compound & space group & measured & theory & remark & ratio of bulk modulus to shear modulus & longitudinal sound velocity v$_{L}$ [km/s] & transverse elastic wave velocity v$_{t}$ [km/s] & average acoustic velocity [km/s] & T$_{Debye}$ [K] & lower limit of lattice thermal conductivity [W m-1 K-1] \\
\hline
Y$_{6}$ZnAl$_{5}$ & Cmmm & - & r2SCAN & metallic, and in good metals electrons carry most of the heat & 1.65 & 5.25 & 3.04 & 3.37 & 352 & 0.77 \\
MnTi$_{2}$O$_{5}$ & Cmcm & - & r2SCAN+U & - & 2.71 & 8.13 & 4.04 & 4.54 & 592 & 1.7 \\
B2 VTc & - & - & r2SCAN & metallic, and in good metals electrons carry most of the heat & 2.00 & 7.08 & 3.88 & 4.33 & 540 & 1.5 \\
Sr$_{2}$SiS$_{8}$O$_{28}$ & P2$_{1}$/c & - & r2SCAN & - & 1.60 & 4.01 & 2.34 & 2.60 & 319 & 0.82 \\
ordered In$_{0.5}$Ga$_{0.5}$As & I$\bar{4}$2d & - & r2SCAN+rVV10 & - & 1.82 & 4.58 & 2.58 & 2.87 & 292 & 0.63 \\
KBiP₄O₁₂ & P2₁/c, no. 14 & - & r2SCAN & - & 1.92 & 5.02 & 2.78 & 3.10 & 386 & 1.0 \\
PdTe2 & Cmc21 & PdTe2 (layered transition metal dichalcogenide, P-3m1): Debye temperature 212 K (single crystal, calorimetric, relaxation calorimetry) & r2SCAN+rVV10 & metallic, and in good metals electrons carry most of the heat & 3.50 & 2.94 & 1.34 & 1.51 & 152 & 0.36 \\
Sr$_{3}$Mg$_{2}$Ag$_{4}$ & C2/m & - & r2SCAN & metallic, and in good metals electrons carry most of the heat & 2.41 & 3.42 & 1.77 & 1.98 & 194 & 0.42 \\